Calculated properties

Y8As3PTe3 [R-3m] | r2SCAN+rVV10 | theoretical electronic band gap: 0.0 eV
ScCrO4 [Fddd, orthorhombic] | HSE | theoretical electronic band gap: 1.5 eV
ZnBe3Te4 [P-43m, cubic] | DD-RSH-CAM with spin-orbit coupling | theoretical electronic band gap: 2.7 eV
CaBi2O4 [C2/m, monoclinic] | GW (G₀W₀@r2SCAN) | theoretical electronic band gap: 3.3 eV
K3LuGe2O7 [P63/mmc, hexagonal] | HSE | theoretical electronic band gap: 4.8 eV
NiPdZn10 [C2/m, monoclinic] | HISS | theoretical electronic band gap: 0.0 eV
Ba3Mg2Bi2Sb2 [C2/m, monoclinic] | HSE | theoretical electronic band gap: 0.0 eV
LiGeSeS [P1, triclinic] | HSE | theoretical electronic band gap: 2.4 eV
(11-20) Hf4AlC2Te surface [P-6m2, hexagonal], 5.0 Å thick film | GGA-PBEsol | theoretical electronic band gap: 0.0 eV
ScAgSe2 [P3m1, trigonal], with the lattice vectors of ScAgS2 | HSE | theoretical electronic band gap: 1.7 eV
La2YScP4 [P2/m, monoclinic] | HSE | theoretical electronic band gap: 0.0 eV
IrPTe [P21/c, monoclinic] | N12-SX | theoretical electronic band gap: 1.5 eV
ScTi2Te4 [C2/m] | HSE | theoretical electronic band gap: 0.5 eV
Li2CdGeS4 [I-42m, tetragonal] | r²SCAN | theoretical electronic band gap: 2.8 eV; vs observed: Li2CdGeS4 (Pmn21): optical gap 3.1 eV (diffuse-reflectance spectroscopy)
L12 ScAl3 [Pm-3m] | GGA-PBEsol | theoretical electronic band gap: 0.0 eV
Hf3ZrC2N2 [C2/m, monoclinic] | LDA | theoretical electronic band gap: 0.0 eV
RbMnUS3 [Cmcm, orthorhombic] | HSE | theoretical electronic band gap: 0.0 eV
MgPb2Sn2Se5 [R3m, rhombohedral], with the lattice vectors of MgCd2Sn2Se5 | HSE | theoretical electronic band gap: 0.0 eV
Cs4Hg3Zn3Ge2Se12 [C2, monoclinic] | r²SCAN | theoretical electronic band gap: 1.2 eV
RhTiSbO6 [P312, trigonal] | HSE | theoretical electronic band gap: 2.7 eV
CuBS2 [P21, monoclinic] | HSE | theoretical electronic band gap: 1.8 eV; vs observed: CuBS2 (I-42d): optical gap 3.61 eV (at an unstated temperature, by diffuse reflectance, on a powder)
SrPd2InSn [P4/nmm, tetragonal] | r²SCAN | theoretical electronic band gap: 0.0 eV
Pb4SnS5 [C2/m] | WC (remark: doubtful: the gap is so narrow that the bands may be crossed or inverted) | theoretical electronic band gap: 0.1 eV; vs observed: Pb0.8Sn0.2S (alloy, Pnma): band gap 1.22 eV (295 K, diffuse reflectance)
Li2SmHoTe4 [P2/m, monoclinic] | HSE (remark: 4f levels left out) | theoretical electronic band gap: 1.4 eV
MoRu3Si4 [R3, rhombohedral] | r²SCAN | theoretical electronic band gap: 0.0 eV
BaLaIr2Ge2 [P4mm] | HSE12s (remark: doubtful: it relaxed to a cell whose proportions differ from the given one's by over 8%) | theoretical electronic band gap: 0.0 eV
(110) ZnGa4Al5 surface [P2/m, monoclinic], 8.1 Å thick film | HSE | theoretical electronic band gap: 0.0 eV
hexagonal GeSb4Te7 [P-3m1] | HSE | theoretical electronic band gap: 0.5 eV; vs observed: GeSb4Te7 (amorphous): optical gap 0.5 eV (film, optical transmission)
TlPbMnCl6 [P1] | r2SCAN+U+rVV10 | theoretical electronic band gap: 0.8 eV
beta-GeS2 | HSE | theoretical electronic band gap: 3.5 eV; vs observed: GeS2 (phase not stated): band gap 3.4 eV
Sr2Cu4GaSi3 [P-4m2, tetragonal] | r²SCAN | theoretical electronic band gap: 0.0 eV
Cr3In [Pm-3n] | WC | theoretical electronic band gap: 0.0 eV